rock-salt SrS (Fm-3m), at 2 GPa
functional: DFT-r2SCAN
volume: 26.7 Å^3/atom
measured: SrS (Fm-3m) at ambient pressure: volume = 27.27 Å³/atom (diffraction)

RaAu2 (I41/amd)
functional: PBEsol with the coupling to phonons
electronic specific heat coefficient γ: 3.40 mJ/(mol K²)

rock-salt NaH
functional: rev-vdW-DF2
magnetic moment: 0.00 μ_B/atom

Ca2Y3Ge3 (P63/mcm)
functional: DFT-r2SCAN
volumetric mass density: 4.53 g cm⁻³
energy relative to the most stable decomposition products: 26 meV/atom
energy of cohesion: 4.37 eV per atom
D(EF): 0.11 per eV per atom

SrNa2SiS4 (#82)
functional: HSE06@PBE
theoretical energy gap: 3.46 eV
measured: SrNa2SiS4 (trigonal): band gap = 3.87 eV

AlGa3In2As5P (#1)
functional: DFT-PBE
volumetric mass density: 4.826 g cm⁻³
average nearest-neighbor distance: 2.486 angstrom
unit cell dimension a: 5.849 angstrom
lattice parameter b: 5.863 angstrom
cell length c: 9.217 angstrom
average distance from As to its 4 nearest neighbors: 2.548 angstrom

FeCuSr2O6 (#225)
functional: r2SCAN+rVV10
maximum atomic magnetic moment μ_max: 2.56 μ_B
μ_0M_s: 0.00 T
absolute DOS spin polarization at EF: 0.0 %
energy change from FM to the most stable non-FM ordering: -4.6 meV per magnetic atom

HgAgI3 (#9)
functional: r2SCAN+rVV10
volumetric mass density: 6.11 g cm⁻³
energy relative to the most stable decomposition products: 9 meV/atom
energy of cohesion: 1.95 eV per atom

Ga2Rh3La (#191)
functional: DFT-PBE
heat of formation: -0.80 eV per atom

Ta2NiS5 (#63)
functional: r2SCAN+rVV10
heat of formation: -1.06 eV per atom

β-brass (ZnCu) (#221), +2% biaxial strain parallel to (111), zero out-of-plane strain
functional: MACE-MPA-0 (machine-learned potential)
strain-induced change in total energy: 8.445 meV/atom
average in-plane stress (tensile positive): 4.930 GPa

fluorite-type Al2Pt (#225)
functional: AM05
mean density of states in a window of roughly ±0.2 eV centred on EF: 0.390 states/eV per atom
avg. Fermi velocity vF: 9.995 10⁵ m/s

Be12PtLa (#226)
functional: r2SCAN+rVV10
theoretical energy gap: 0.00 eV

HfTiSSe3 (Pm)
functional: PBE+D3(BJ)
unit cell dimension a: 8.552 angstrom
lattice parameter b: 3.574 angstrom
cell length c: 8.558 angstrom
volumetric mass density: 6.295 g cm⁻³
average nearest-neighbor distance: 2.527 angstrom
conventional-cell β: 92.67 °

TiP-type ZrAs, +2% equibiaxial strain in (0001)
functional: PET-MAD-S 1.6 (machine-learned potential)
strain-induced change in total energy: 6.745 meV/atom
average in-plane stress (tensile positive): 2.696 GPa

Ca3PbSe4 (Pm-3m)
functional: DFT-PBEsol
orientationally averaged effective hole mass (harmonic average): 0.104 m_e
Hill shear modulus: 31.56 GPa
polycrystalline Young's modulus (Hill): 78.98 GPa
highest Gamma-point phonon wavenumber of the calculated cell: 179.4 cm^-1
Poisson's ratio (Hill): 0.251
speed of sound (longitudinal, polycrystalline): 4.321 km s⁻¹

BiBa2SbO6 (#123)
functional: CHGNet 0.3.0 (machine-learned potential)
lowest ω_opt(Γ) (< 0 if imaginary): -194.0 cm^-1

HfZrSe3Te (P3m1)
functional: DFT-r2SCAN
mean density of states in a window of roughly ±0.4 eV centred on EF: 0.156 states/eV per atom

WTe2, two-dimensional crystal, uniaxially strained in-plane by -1.6%, normal to a shortest lattice vector
functional: PET-OMat-S (machine-learned potential)
strain-induced change in total energy: 2.153 meV/atom
uniaxial membrane stress (negative in compression): -1.249 N/m

TaKB2O6 (#31)
functional: DFT-PBE
magnetic moment: 0.00 μ_B/atom

CaMn3B8O16 (P1)
functional: r2SCAN+U
remark: the magnetic order is undecided
maximum atomic magnetic moment μ_max: 4.26 μ_B
μ_0M_s: 0.24 T
energy change from FM to the most stable non-FM ordering: -5 meV per magnetic atom

YTe5 (P4/nmm), wavelength: 633, thickness: 10
functional: DFT-PBE
CIE 1976 a,b chroma: 10
solar absorptance of a flat surface: 34 %
visible light transmittance of a 10 nm thick film: 60 %
width of the hyperbolic energy window: 1.71 eV

AlB2-type ScB2
functional: DFT-PBEsol
remark: without LO-TO splitting
top zone-centre optical mode: 762 cm^-1

WNi2ZnO6 (#146)
functional: DFT-r2SCAN
maximum atomic magnetic moment μ_max: 1.62 μ_B
μ_0M_s: 0.00 T
energy change from FM to the most stable non-FM ordering: -6 meV per magnetic atom